{"compound": "Ca3NSb", "space_group": "Pm-3m", "system": "+1.6% uniaxial strain along [001]", "method": "LDA", "remark": "doubtful: the gap is so narrow that the bands may be inverted", "electron band mass [m_e]": 0.14}
{"compound": "anion-first In4PAs3/AlGaSb2 interface with AlGaSb2 under +0.6% strain", "method": "PBEsol", "absolute value of the barrier strain [%]": 2.27}
{"compound": "K1 Na1 Pt1 Te2", "space_group": "C2/m", "method": "r2SCAN+rVV10", "E_f [eV atom⁻¹]": -0.84}
{"compound": "C3 Cu1 Li2 N3", "space_group": "P3m1", "method": "r2SCAN", "electronic part of the relative permittivity (εel)": 3.48, "lowest Γ-point optical vibrational wavenumber [1/cm]": -26, "top of the phonon spectrum at Γ with the LO–TO correction applied [1/cm]": 2226}
{"compound": "Fe3Ge2Sb", "space_group": "P6/mmm", "method": "r2SCAN", "density [g/cm3]": 7.59, "energy above the convex hull of competing phases [meV atom⁻¹]": 105, "atomisation energy per atom [eV atom⁻¹]": 3.99, "total DOS at the Fermi energy [per eV per atom]": 0.30}
{"compound": "crystal of silicon grown at 1200 °C with boron impurities at a density of 10^19.4 cm⁻³", "method": "HSE with exchange set by host (25% Si, 33% Ge)", "log₁₀(p/cm⁻³)": 19.40, "log10 of the solubility limit in cm⁻³": 19.68, "solute supersaturation Δμ [eV]": -0.131}
{"compound": "Ge1 Si1", "space_group": "Pm", "method": "PBEsol", "a-axis lattice constant [angstrom]": 6.804, "unit cell dimension b [angstrom]": 3.930, "c-axis lattice parameter [angstrom]": 6.805, "density [g/cm3]": 3.900, "mean distance to the closest neighbouring atom [angstrom]": 2.385, "conventional-cell β [deg]": 109.5}
{"compound": "Ag5 O6 Pb2", "space_group": "P-31m", "system": "[0001]–[11-20] shear strain: +6.75%", "method": "PBE", "D(E) averaged from about 0.4 eV below to about 0.4 eV above EF [states/eV per atom]": 0.103}
{"compound": "Mo2 W5", "space_group": "I4/mmm", "system": "-1.2% isotropic strain within the (001) plane", "method": "PBE", "out-of-plane strain normal to (001) [%]": 0.950}
{"compound": "Cd1 Hg2 La3", "space_group": "P-3m1", "method": "r2SCAN", "density [g/cm3]": 8.634, "mean distance to the closest neighbouring atom [angstrom]": 3.330, "a-axis lattice constant [angstrom]": 5.524, "c-axis lattice parameter [angstrom]": 6.771, "average distance from Cd to its 8 nearest neighbors [angstrom]": 3.411, "average distance from Hg to its 8 nearest neighbors [angstrom]": 3.376}
{"compound": "As1 S1 Y1", "space_group": "C2/m", "method": "r2SCAN+D4", "ν_NQR(⁷⁵As) [MHz]": 114.8}
{"compound": "H3 O3 Tm1", "space_group": "P1", "method": "optB86b-vdW", "density [g/cm3]": 5.55, "energy above the convex hull of competing phases [meV atom⁻¹]": 21, "measured": "H3 O3 Tm1 (P63/m): density = 6.28 g/cm³"}
{"compound": "Al1 In2 O6 Sc1", "space_group": "R3", "system": "uniaxially strained by -1% along [0001]", "method": "PBE", "theoretical band gap [eV]": 2.27}
{"compound": "Se1 Zn1", "system": "-2.4% (001) biaxial strain, out-of-plane dimension fixed", "method": "GW (G0W0@PBE)", "theoretical band gap [eV]": 2.60, "measured": "unstrained Se1 Zn1 (F-43m): band gap = 2.58 eV (298 K)"}
{"compound": "B6 K1", "space_group": "Pm-3m", "method": "r2SCAN", "thermal pressure coefficient at 300 K (r2SCAN) [MPa/K]": 1.97}
{"compound": "rutile-type RhO2", "method": "PBE", "E_f [eV atom⁻¹]": -0.73, "measured": "formation enthalpy = -0.8462 eV/atom (powder, 298.15 K, solid-state EMF cell)"}